Computed values

Calculations on Cu6BaAs2 (No. 123) with r2SCAN yield a N(EF) of 0.33 per eV per atom. Calculations on AlPSe3S(001) surface (No. 1) (terminated by a half-occupied layer of P over 2 Se, from the bulk band edges) with HSE06 yield a surface EA of 4.21 eV. Calculations on Al8Cu4Pr (No. 139) with r2SCAN yield an elastic constant C11 of 206 GPa, an elastic constant C12 of 67.0 GPa, an elastic constant C13 of 61.5 GPa, an elastic constant C33 of 202 GPa, an elastic constant C44 of 69.7 GPa and an elastic constant C66 of 79.0 GPa. With r²SCAN+rVV10, we obtain for OsCdBr6 (No. 12) an energy above the convex hull of 47 meV atom⁻¹, an energy of cohesion of 2.83 eV atom⁻¹, a crystal density of 5.64 g/cc and a SOC-corrected formation energy of -0.481 eV atom⁻¹. With r²SCAN+rVV10 with HSE06 band edges, we obtain for Nd on Mg's site in Mg2Sn2As3P (C2) (in the growth that favours it most) a midgap formation energy of 1.80 eV. With r²SCAN+SOC, we obtain for p-type carriers in UCaBa2O6 (No. 14) a thermoelectric power at 900 K and a carrier density of 1e+18 cm⁻³ of 812 uV/K, a thermoelectric power at 900 K and a carrier density of 1e+19 cm⁻³ of 613 uV/K, a thermoelectric power at 900 K and a carrier density of 1e+20 cm⁻³ of 415 uV/K and a thermoelectric power at 900 K and a carrier density of 1e+21 cm⁻³ of 215 uV/K. Calculations on Ce2NCl3 (No. 72) with r²SCAN+U yield a G of 11.5 GPa, an E-modulus of 31.9 GPa, a Poisson's coefficient ν of 0.39, a crystal density of 4.60 g/cc, a bulk modulus −V(∂P/∂V) of 47.8 GPa and a universal anisotropy index (5G_V/GR + KV/KR − 6) of 23. With r²SCAN+rVV10 shifted to the HSE06 gap, we obtain for Tl2RbCsBr8 (No. 82) an index of refraction at 589 nm for light polarized perpendicular to the c-axis of 1.96 and a real part of the refractive index for E ∥ c at 589 nm of 1.94. With r2SCAN, we obtain for Pd2Mg4Ca(001) surface (No. 136) (film thickness 8.8 Å) a ⟨dNN⟩ of 2.700 Å, a slab thickness between the outermost nuclei of 6.636 Å and a shortest interatomic distance d_min of 2.607 Å. With r2SCAN, we obtain for Sb2SeS2 (No. 62) a r2SCAN gap without SOC of 0.54 eV. In experiments on Sb2SeS2 (alloy, Pnma), the band gap is 1.42 eV (film, optical transmission). With HSE06, we obtain for GaY3S2 (No. 71) a calculated Eg of 0.00 eV. With HSE06, we obtain for LaGa3Te6 (C2/c) a calculated Eg of 0.85 eV. Calculations on Ga2Se5 (I4/m) (temperature: 300) with r2SCAN yield a κL,c(300 K) from DFT (r2SCAN) + phonon BTE of 4.23 W/m·K. Calculations on ordered BeTe0.5Se0.5 (No. 122) with r2SCAN yield a net magnetic moment μ of 0.00 μB/atom. With r2SCAN, we obtain for Ir3Cr (No. 221) a density of states at the Fermi level with spin-orbit coupling of 0.72 per eV per atom and a spin-orbit-corrected cohesive energy E_coh of 5.92 eV atom⁻¹. With HSE06, we obtain for AlGa2InO6 (No. 2) a calculated min. direct gap of 4.18 eV. With r2SCAN, we obtain for MoMgSc2 (No. 47) a ρλ product along the least favorable axis of 14.0 ×10⁻¹⁶ Ω m². With r2SCAN, we obtain for Al3Pt4Sr2Si (No. 115) a distance between the nearest platinum and aluminum atoms of 2.51 Å, a distance between the nearest platinum and silicon atoms of 2.51 Å and a distance between the nearest strontium and platinum atoms of 3.32 Å. Calculations on V4CrNiO12 (No. 1) with HSE06 yield a largest unsigned sphere-projected magnetic moment among chromium sites of 2.44 Bohr magnetons, a largest unsigned sphere-projected magnetic moment among nickel sites of 1.70 Bohr magnetons and a largest unsigned sphere-projected magnetic moment among vanadium sites of 0.70 Bohr magnetons. With r²SCAN+rVV10, we obtain for thallium gallium ditelluride (No. 140) a one-dimensional rms displacement of Tl atoms at 0 K of 0.051 Å, a one-dimensional rms displacement of Ga atoms at 0 K of 0.047 Å and a one-dimensional rms displacement of Te atoms at 0 K of 0.042 Å. Calculations on Au2SrBaSi2 (No. 187) (superlattice with 2/2 periodicity) with r2SCAN yield a ΔEf of -0.69 eV atom⁻¹. Calculations on interstitial H in Bi2MgO4 (C2/m) with DD-RSH-CAM yield a (1+/1-) level relative to the valence band maximum of 3.68 eV and a (1+/1-) level's depth below the conduction band minimum of 0.39 eV. With r²SCAN+rVV10, we obtain for SnCs2As2 (No. 72) (remark: elastically unstable) an elastic constant C44 of -0.5 GPa, an elastic constant C55 of 7.0 GPa and an elastic constant C66 of 3.5 GPa. With r2SCAN, we obtain for Al3RuY3Ge2 (No. 189) a volume-normalised absorption cross-section of a small spherical particle in water over 400–700 nm of 9.2 μm²/μm³ and a volume-normalised absorption cross-section of a small spherical particle in water over 700–1350 nm of 3.5 μm²/μm³.